Lattice constant c: calculated and measured

### BaMgGe (P4/nmm)
| source | value | notes |
|---|---|---|
| DFT-PBE | 7.937 Å | calculated |
| DFT-PBEsol | 7.812 Å | calculated |
| DFT-r2SCAN | 7.893 Å | calculated |
| lab | 7.92 Å | diffraction |

### Yb2SnGe2 (P4/mbm)
| source | value | notes |
|---|---|---|
| DFT-r2SCAN | 4.283 Å | calculated |
| lab | 4.353 Å | single crystal, single-crystal XRD |

### KPt2S3 (R-3m)
| source | value | notes |
|---|---|---|
| DFT-PBEsol | 18.95 Å | calculated |
| DFT-r2SCAN | 19.19 Å | calculated |
| lab | 19.14 Å | rhombohedral R-3m, hexagonal axes, single crystal, X-ray diffraction |

### CsHS (I4/m)
| source | value | notes |
|---|---|---|
| DFT-HSE06 | 9.222 Å | calculated |
| DFT-r2SCAN | 9.173 Å | calculated |
| lab | 9.024 Å | powder diffraction |

### Ba2HfS4 (I4/mmm)
| source | value | notes |
|---|---|---|
| DFT-PBE | 15.78 Å | calculated |
| DFT-HSE06 | 15.72 Å | calculated |
| DFT-PBEsol | 15.55 Å | calculated |
| DFT-r2SCAN | 15.8 Å | calculated |
| lab | 15.842 Å | powder X-ray diffraction |

### 10H-ZnS (P63mc)
| source | value | notes |
|---|---|---|
| DFT-r2SCAN | 31.12 Å | calculated |
| DFT-PBE | 31.45 Å | calculated |
| DFT-HSE06 | 31.34 Å | calculated |
| DFT-PBEsol | 30.95 Å | calculated |
| lab | 31.2 Å | wurtzite 10H |

### UReB3 (P63/mmc)
| source | value | notes |
|---|---|---|
| DFT-r2SCAN | 5.097 Å | calculated |
| lab | 5.095 Å | diffraction |

### LiCaPb (P-6m2)
| source | value | notes |
|---|---|---|
| DFT-r2SCAN | 10.97 Å | calculated |
| lab | 10.99 Å | 293 K, diffraction |

### BiOCl (P4/nmm)
| source | value | notes |
|---|---|---|
| DFT (LDA) | 7.16 Å | calculated |
| lab | 7.376 Å | tetragonal, powder, XRD |

### Cu2Sb-type Fe2As
| source | value | notes |
|---|---|---|
| DFT-PBE | 5.785 Å | calculated |
| lab | 5.98 Å | C38 |
| lab | 5.97 Å | Cu2Sb type |

### SnP (I4mm)
| source | value | notes |
|---|---|---|
| DFT-PBEsol | 5.921 Å | calculated |
| DFT-PBE | 6.077 Å | calculated |
| DFT-r2SCAN | 6.079 Å | calculated |
| lab | 5.963 Å | - |

### Na2UF6 (P321)
| source | value | notes |
|---|---|---|
| DFT-PBEsol | 3.675 Å | calculated |
| lab | 3.73 Å | β2 |